* Zr₂Ta₂GeSi [P4mm]: PET-MAD-S 1.6 (machine-learned potential) cell volume per atom 17.7 Å³/atom
* Ti₂GeO [R3m]: hybrid DFT (HSE06) cell volume per atom 12.6 Å³/atom
* GaCuNiCa₂ [Imm2]: DFT (r2SCAN) cell volume per atom 19.9 Å³/atom
* CuYO₃ [Pnma]: DFT (r2SCAN) cell volume per atom 11.2 Å³/atom
* WFe₆SrO₁₃ [Fm3̄]: r²SCAN+U cell volume per atom 12.4 Å³/atom
* SnBi₂PbBa₄O₁₂ [R3]: DFT (r2SCAN) cell volume per atom 15.8 Å³/atom
* NiCuF₄ [Cmmm]: r²SCAN+U cell volume per atom 11.1 Å³/atom
* Ni₁₁Hf₉ [I4/m], at 4 gigapascals: DFT (PBEsol) cell volume per atom 14.8 Å³/atom
* Ir₄NiW₃ [I4/mmm]: DFT (r2SCAN) cell volume per atom 14.3 Å³/atom
* C₇H₅N (cyanobenzene) [Pc]: HSE06+D3 cell volume per atom 10.6 Å³/atom; vs experiment: volume 10.72 Å³/atom (135 K, diffraction)
* Bi2In2Se5 [P-3m1]: r²SCAN+rVV10 cell volume per atom 27.1 Å³/atom
* K₂Cu₃Se₄O₁₂ [P1̄]: r²SCAN+U cell volume per atom 14.7 Å³/atom
* CN₆O [Pnma], at 3 gigapascals: rev-vdW-DF2 cell volume per atom 11.3 Å³/atom; vs experiment: CN6O (Pnma) at ambient pressure: volume 13.58 Å³/atom (150 K, diffraction)
* Al₅ZnLa₆ [Cmmm]: DFT (r2SCAN) cell volume per atom 27.6 Å³/atom
* RuNiBa₂O₆ [P6₃/mmc]: r²SCAN+U cell volume per atom 13.3 Å³/atom
* PtRu₇ [Fmm2]: DFT (PBEsol) cell volume per atom 13.5 Å³/atom
* MnGa2S4 [I-4]: hybrid DFT (HSE06) cell volume per atom 22.3 Å³/atom; vs experiment: MnGa2S4 (C2/c): volume 20.77 Å³/atom (diffraction)
* In2Al2NAs3 [P-4m2]: PET-OMat-S+D3(BJ) (machine-learned potential) cell volume per atom 22.1 Å³/atom
* chalcopyrite-type LiPN₂: hybrid DFT (HSE06) cell volume per atom 9.2 Å³/atom; vs experiment: volume 9.31 Å³/atom (diffraction)
* MnTl₂Te₂ [R3̄m]: HSE06+D3 cell volume per atom 29.4 Å³/atom
* TaTi₂GaO₈ [Pc]: r²SCANh cell volume per atom 10.3 Å³/atom
* ZrSiTe (zirconium silicon telluride) [P4/nmm]: rev-vdW-DF2 cell volume per atom 21.8 Å³/atom; vs experiment: volume 21.58 Å³/atom (diffraction)
* Sn₆Ir₇Ti₄ [Im3̄m]: DFT (r2SCAN) cell volume per atom 17.6 Å³/atom
* Al₈ScY₃ [P3m1]: DFT (r2SCAN) cell volume per atom 19.7 Å³/atom